| Formula | Space group | Case | Method | Remark | Average volume per atom [Å^3/atom] | observed |
|---|---|---|---|---|---|---|
| KAlS2 | I-42d, No. 122 | - | r²SCAN+rVV10 | - | 24.5 | - |
| rock-salt ScS | - | - | r²SCAN+rVV10 | - | 17.5 | volume 17.23 Å³/atom (diffraction) |
| CsNiO2 | Ima2, No. 46 | - | r²SCAN+rVV10 | - | 17.3 | - |
| Ca2SeO | P4/mmm, No. 123 | - | PET-OMAD-S (machine-learned potential) | - | 20.1 | - |
| TaAs | Fdd2 | - | PBE | - | 17.6 | - |
| PaUAs4 | P21/m, No. 11 | - | r²SCAN | - | 22.5 | - |
| BiI3 | Cmcm, No. 63 | - | r²SCAN+rVV10 | - | 39.9 | BiI3 (R-3): volume 42.23 Å³/atom (diffraction) |
| NpO3 | Pnma, No. 62 | - | r²SCAN | - | 17.1 | - |
| CsCl-type IrGa | Pm-3m | - | LDA | - | 13.5 | volume 13.55 Å³/atom (diffraction) |
| CsCl-type RuAl | - | - | r²SCAN | - | 13.3 | volume 13.39 Å³/atom (diffraction) |
| CsKHfO3 | Cc, No. 9 | - | r²SCAN | - | 19.7 | - |
| HgFe12O13Cl12 | P-1, No. 2 | - | r²SCAN+U+rVV10 | - | 18.7 | - |
| LaB4 | P4/mbm | - | r²SCAN | - | 11.2 | volume 11.21 Å³/atom (diffraction) |
| TiAl | P-3m1 | - | EAM (force field) | doubtful: it relaxed to a cell whose proportions differ from the given one's by over 8% | 17.7 | - |
| wurtzite BN | - | - | revPBE+D3(BJ) | - | 5.8 | BN (F-43m): volume 5.91 Å³/atom (diffraction) |
| zinc-blende ZnS | F-43m | - | r²SCANh | - | 19.6 | volume 19.78 Å³/atom (diffraction) |
| LiCrO2 | C2/m | - | r²SCAN+U | - | 8.5 | LiCrO2 (R-3m): volume 8.76 Å³/atom (diffraction) |
| ZrTiAs | Pnma, No. 62 | - | PBEsol | - | 17.2 | - |
| PrSn3 | Pm-3m, No. 221 | - | PBE | - | 27.7 | volume 26.22 Å³/atom (diffraction) |
| cubic TiH2 | - | -4.5% biaxial strain in the (001) plane | r²SCAN | - | 7.0 | unstrained TiH2 (Fm-3m): volume 7.42 Å³/atom (diffraction) |
| ilmenite-type MgSnO3 | - | - | rigid-ion Morse (force field) | - | 11.5 | - |
| Li7Co2F11 | P-1, No. 2 | - | r²SCAN+rVV10 | - | 9.4 | - |
| Zn3WCl12 | P-31m | - | rev-vdW-DF2 | - | 23.2 | - |
| BaSn5 | P6/mmm, No. 191 | - | r²SCAN | - | 30.4 | - |